Calculated properties

K3NiH5 in P4/mbm by r2SCAN → conduction-band effective mass 1.40 m₀
bilayer with W0.5Mo0.5Te2 on top of ZrS2 by HSE06 with r2SCAN's spin-orbit shift (remark: unreliable, as it has next to no gap) → calculated energy gap of the bottom layer 1.98 eV, calculated energy gap of the top layer 1.29 eV
Gd2Ti2O7(110)/PbS(110) heterointerface by r2SCAN+rVV10 with HSE06 band edges (remark: 4f levels left out) → valence-band edge of the film above that of the substrate -3.88 eV
cadmium cyanamide in R-3m, gap: HSE06 by the Bethe-Salpeter equation (on r2SCAN's bands) → BSE-calculated electron–hole binding energy of the lowest-lying spin-singlet exciton 0.364 eV, offset above S1 of the lowest singlet exciton that is not optically dark 364 meV, ΔEST 50.8 meV
LaNiZn in P-62m by r2SCAN → ħω_p 3.6 eV, ⟨v_F²⟩^(1/2) 0.36 ×10⁶ m/s, logarithmic average phonon frequency ω_log 9.5 meV, α²F(ω)/ω-weighted RMS phonon energy 11 meV, EPC constant λ × second moment of the phonon energy ⟨ω²⟩ 110 meV², phonon energy at which the cumulative electron-phonon coupling λ(ω) reaches half its total 9.3 meV
Ba2Pt in P4_2/mnm by r2SCAN → barium 5d density of states at the Fermi energy per eV per barium atom 0.33, platinum 5d density of states at the Fermi energy per eV per platinum atom 0.034
Pb2PdBr6 in P2_1/c by r2SCAN + spin-orbit coupling (remark: The undoped crystal's own electrons and holes change the coefficient by 10 μV/K or more up to 10¹⁸ per cm³ at 900 K, and the second set's often at heavier doping and lower temperature too. Those values hang on the gap, and on giving electrons and holes the same relaxation time. r2SCAN usually makes a gap too narrow. HSE06 gives these bands a gap of 2.34 eV) → undoped electrical conductivity over relaxation time at 600 K 3.2e-05 ×10¹⁸ per Ω m s, undoped electrical conductivity over relaxation time at 900 K 0.0028 ×10¹⁸ per Ω m s
NaErS2 in R-3m, Na_Er by r2SCAN with HSE06 band edges → emission bandwidth at 300 K for electron capture by a center of charge -1 0.39 eV
V3Mo5 in Im-3m, neutral Vac_V, 32-atom simulation cell by r2SCAN → average outward relaxation of the first-neighbor shell around the defect -0.047 Å, max. displacement of host atoms 0.047 Å
Eu2P3O10 in Cm by r2SCAN → O 2p electron count per atom (filled states) 4.8, occupied O 2p band center relative to the Fermi level -5.03 eV
BaTiO3/Ba0.5Sr0.5HfO3 on Ba0.5Ca0.5HfO3(001) by a dielectric-dependent hybrid + spin-orbit coupling (remark: this method failed a lab check: barrier for electrons) → conduction-band edge of the second layer above that of the first layer 2.128 eV
ordered Sc0.5Ga0.5N in P-3m1 by GW (G₀W₀@HSE06) → calculated Eg (direct) 2.216 eV
(010) CaMgOS surface in Pca2_1, terminated by CaS over MgO by r2SCAN → isotropic part of the surface stress tensor (positive for tension) 1.2 N/m
(10-12) SrPdAs surface in P6_3/mmc, terminated by PdAs over 2 Sr by r2SCAN → E_surf 0.81 J/m2
Y3Pd2Ag in P4/mmm by r2SCAN → main component Vzz of the EFG tensor at Pd -0.90 ×10²¹ V/m², palladium electric field gradient (EFG) asymmetry parameter 0.00, absolute value of eQV_zz/h at the palladium nucleus 14.4 MHz, highest Pd NQR frequency 4.31 MHz, main component Vzz of the EFG tensor at Ag 1.47 ×10²¹ V/m², silver electric field gradient (EFG) asymmetry parameter 0.00
Ti3VGa2N2 in P3m1 by PBEsol → softest optical mode frequency at q = 0 (negative if unstable) 95.85 cm-1
β-pyrochlore KOs2O6, neutral V_K, potassium-rich environment by r2SCAN → unrelaxed defect formation energy 3.96 eV, change in net magnetisation 0.0 μ_B
BaLaCrTiO6 in F-43m by r2SCAN+U → Ba 5p electron count per atom (filled states) 5.9, band center ε_5p − E_VBM of occupied Ba states -10.76 eV, La 5d electron count per atom (filled states) 1.1, band center ε_5d − E_VBM of occupied La states -3.60 eV, La 4f electron count per atom (filled states) 0.2, band center ε_4f − E_VBM of occupied La states -2.57 eV
AgBiS2 in P-4m2, on the lattice of AgInS2 by CAM-B3LYP → calculated Eg (direct) 3.278 eV
Sr3MoO6 in P2_1/c, Cl_O, 4e Wyckoff site, (x, y, z) = (0.18, 0.05, 0.28) by r2SCAN with HSE06 band edges → number of unpaired electrons in the +1 charge state 0.00, number of unpaired electrons in the 0 charge state 1
Pb0.257Zn0.743Te in F-43m, chemically disordered alloy by HSE06 (remark: The cell didn't keep the structure that is given, since its atoms moved up to 1.6 Å from their sites and it was strained by 7%, so its values are those of a distorted form) → calculated E_gap 1.56 eV
BaAg2SiS4 in I-42m by r2SCAN → mass density 4.58 g/cc, energy relative to the most stable decomposition products -26 meV per atom, crystal binding energy relative to isolated atoms 4.10 eV/atom
scandium sesquisulfide in C2/c by r2SCAN → vib. free energy (50 K) 42 meV per atom, vib. free energy (100 K) 40 meV per atom, vib. free energy (200 K) 27 meV per atom, vib. free energy (298 K) 5 meV per atom, vib. free energy (600 K) -106 meV per atom, vib. free energy (1000 K) -311 meV per atom
RbAtF in I4/mmm by r2SCAN+rVV10 → conduction-band effective mass 0.72 m₀
wurtzite magnesia in P6_3mc by r2SCAN → formation energy from the elements -2.86 eV/atom; vs measured: MgO (periclase, Fm-3m): formation enthalpy = -601.5 kJ/mol (298 K, assessed for consistency with phase equilibria)
LaSeF in P-6m2 by r2SCAN → r.m.s. amplitude of thermal vibration of La along the c-axis at T = 298 K 0.085 Å, root mean square atomic displacement (La, ⊥ c, 298 K) 0.075 Å, r.m.s. amplitude of thermal vibration of Se along the c-axis at T = 298 K 0.083 Å, root mean square atomic displacement (Se, ⊥ c, 298 K) 0.090 Å, r.m.s. amplitude of thermal vibration of F along the c-axis at T = 298 K 0.116 Å, root mean square atomic displacement (F, ⊥ c, 298 K) 0.088 Å
CsRbTl2Br4 in P2/m by r2SCAN+rVV10 → main component Vzz of the EFG tensor at Cs -2.10 ×10²¹ V/m², cesium electric field gradient (EFG) asymmetry parameter 0.76, absolute value of eQV_zz/h at the cesium nucleus 0.174 MHz, highest Cs NQR frequency 0.035 MHz, main component Vzz of the EFG tensor at Rb -1.22 ×10²¹ V/m², rubidium electric field gradient (EFG) asymmetry parameter 0.51
MgZn3O4 in P-4m2 by r2SCAN → softest optical mode frequency at q = 0 (negative if unstable) 104.8 cm-1
RbBi(SCN)4 in P2_12_12 by r2SCAN shifted to the HSE06 gap + spin-orbit coupling → refractive index n along [100] at λ = 589 nm 2.02, index of refraction for b-polarized light (589 nm) 2.49, index of refraction along c at a wavelength of 589 nm 2.33
calcium metaniobate in C2/m, (001) plane strained biaxially by -0.5% by r2SCAN → volume per atom 13.7 Å³ per atom; vs measured: unstrained CaNb2O6 (Pbcn): volume = 12.41 Å³/atom (diffraction)
PtS2(0001) on a ScCl3(0001) substrate by r2SCAN+rVV10 → work of separation (WoS) 0.25 J/m2, shortest film–substrate distance 3.60 Å, interfacial dipole 0.17 eV
Ag2SiTe3 in Imm2 by r2SCAN+rVV10 → volume per atom 30.0 Å³ per atom